crystal & symmetry & system & theory & remark & result & measured \\
\hline
double perovskite Ba$_{2}$MgO$_{6}$W & - & V$_\text{Ba}$ defect & r2SCAN with HSE06 band edges & further charges may be stable & ZPL position for electron capture by a center of charge -1 3.25 eV; reorganization energy for electron capture by the q = -1 defect 1.18 eV; average phonon energy for electron capture in charge state -1 49 meV; lower bound to the Huang-Rhys S factor for electron capture at a centre in charge state -1 23.8; classical NMP barrier (e⁻ capture, initial charge state -1) 0.91 eV; luminescence peak if a centre of charge -1 captures an electron radiatively 2.07 eV & - \\
orthorhombic Au$_{2}$Se$_{4}$SnSr & I222 & Al$_\text{Sn}$ defect & r2SCAN+rVV10 with HSE06 band edges & - & transition level ε(0/−) measured from the VBM 0.04 eV; transition level ε(0/−) measured down from the CBM 1.27 eV & - \\
rhombohedral O$_{8}$V$_{2}$Zn$_{3}$ & R$\bar{3}$m & - & DFT (LDA) & - & heat of formation -2.31 eV per atom & - \\
triclinic C$_{2}$H$_{6}$MnO$_{6}$P$_{2}$ & P$\bar{1}$ & - & r2SCAN+rVV10 & - & single-axis rms displacement u$_{rms}$ (Mn, 0 K) 0.046 Å; single-axis rms displacement u$_{rms}$ (H, 0 K) 0.133 Å; single-axis rms displacement u$_{rms}$ (C, 0 K) 0.063 Å; single-axis rms displacement u$_{rms}$ (P, 0 K) 0.044 Å; single-axis rms displacement u$_{rms}$ (O, 0 K) 0.064 Å & - \\
monoclinic NbO$_{4}$Sc & C2/m & - & DFT-r2SCAN & - & main Raman peak position 83 cm^-1; percentage contribution of the strongest mode to the total integrated Raman intensity 21; differential Raman cross section per unit volume of the strongest line 430 ×10⁻⁹ per cm per sr; combined scattering efficiency of all Raman-active modes 2100 ×10⁻⁹ per cm per sr; average electronic dielectric constant 4.29 & - \\
calcite (CCaO$_{3}$) & - & +0.75% biaxial strain in the (10-10) plane & DFT (LDA) & - & cell volume per atom 11.7 Å^3/atom & unstrained CCaO3 (R-3c): volume 12.27 Å³/atom (diffraction) \\
rhombohedral CaCuO$_{12}$P$_{3}$Ti & R3c & - & DFT-r2SCAN & - & shear modulus 60.3 GPa; Young's modulus 157 GPa; ν 0.30; calculated density 3.20 g/cm³; modulus of hydrostatic compression 132 GPa; universal anisotropy index A^U 0.03 & - \\
Cu$_{2}$CeLaGe$_{2}$ & P$\bar{6}$m2, no. 187 & lattice parameters set to LaCeCu$_{2}$Si$_{2}$ values & DFT-PBEsol & - & average nearest-neighbor distance 2.632 Å; average of the 3 shortest interatomic distances from the Ge site 2.400 Å & - \\
tetragonal AuFe$_{4}$Zr$_{5}$ & P4/mmm & - & DFT-r2SCAN & - & calculated density 8.38 g/cm³ & - \\
orthorhombic Ga$_{2}$LaZn & Pnma & - & DFT-r2SCAN & - & worst-axis ρ$_{0λ}$ 40.7 ×10⁻¹⁶ Ω m² & - \\
a-La$_{2}$O$_{3}$-Al$_{2}$O$_{3}$-TiO$_{2}$ (molar ratio 45.7:26.7:27.6) & - & - & r2SCAN+rVV10 & a learned potential made the glass; this method failed its lab check; its conductivities tend to be low & κ$_{AF}$ at 600 K 0.864 W/(m·K) & - \\
triclinic AgBr$_{3}$H & P$\bar{1}$ & - & r2SCAN+rVV10 & - & H–Br nearest-neighbor distance 1.46 Å; Ag–Br nearest-neighbor distance 2.75 Å & - \\
orthorhombic As$_{2}$LaP$_{2}$Sc$_{3}$ & Cmmm & 1 + 1 superlattice & DFT-r2SCAN & - & cell volume per atom 22.0 Å^3/atom & - \\
interface between ScPd$_{3}$ and InGaP$_{2}$(001) & - & - & r2SCAN with HSE06 band edges & this method failed its lab check & E$_{c}$ − E$_{F}$ at the interface 0.43 eV; E$_{F}$ − E$_{v}$ at the interface 1.30 eV & - \\
cubic CLiMn$_{3}$ & Pm$\bar{3}$m & - & MS-PBEl & doubtful & heat of formation 0.12 eV per atom & - \\
alpha-BaZr(PO4)2 & C2/m & (001) surface, ending in half a plane of Ba over O & DFT-r2SCAN & - & energy of occupied surface states above the valence band maximum 0.12 eV; direction-averaged surface stress (tensile positive) -0.9 N/m & - \\
Mn2TiV3(PO4)6 & P1 & - & r2SCAN+U & - & heat of formation -2.58 eV per atom & - \\
monoclinic CuPdRbSe$_{5}$ & P2$_{1}$/m & - & DFT-r2SCAN & - & ⟨V$_{Bader}$⟩(Rb) 28.8 Å^3; ⟨V$_{Bader}$⟩(Cu) 14.4 Å^3; ⟨V$_{Bader}$⟩(Pd) 21.5 Å^3; ⟨V$_{Bader}$⟩(Se) 28.5 Å^3 & - \\
monoclinic As$_{2}$SbTeY$_{4}$ & P2/m & - & r2SCAN+rVV10 & - & elastic stiffness C46 20.7 GPa & - \\
orthorhombic Pd$_{2}$PtTi & Amm2 & - & DFT-r2SCAN & - & L* value 83; CIELAB a* 1; CIELAB b* -1; C*$_{ab}$ 2 & - \\
tetragonal Hg$_{2}$S$_{7}$Zn$_{5}$ & I$\bar{4}$m2 & - & DFT-PBEsol & - & calculated min. direct gap 0.754 eV & - \\
triclinic HgO$_{3}$V & P$\bar{1}$ & n-type conduction & HSE06 with spin–orbit coupling & - & maximum S²σ/τ at 300 K 9.7 ×10¹⁰ W/(m K² s); maximum S²σ/τ at 600 K 21 ×10¹⁰ W/(m K² s); maximum S²σ/τ at 900 K 28 ×10¹⁰ W/(m K² s) & - \\
monoclinic CdHgSeTe & Pm & +0.8% uniaxial strain along [001] & DFT-PBEsol & - & lowest zone-center optical phonon frequency (negative if imaginary) 21.39 cm^-1 & - \\
monoclinic MnO$_{6}$RbWY & P2$_{1}$ & - & r2SCAN+U & - & Rb 4p orbital occupancy per atom 6.0; occupied Rb 4p band center relative to the valence band maximum -10.48 eV; Y 4d orbital occupancy per atom 1.1; occupied Y 4d band center relative to the valence band maximum -3.98 eV; Mn 3d orbital occupancy per atom 5.2; occupied Mn 3d band center relative to the valence band maximum -2.74 eV & - \\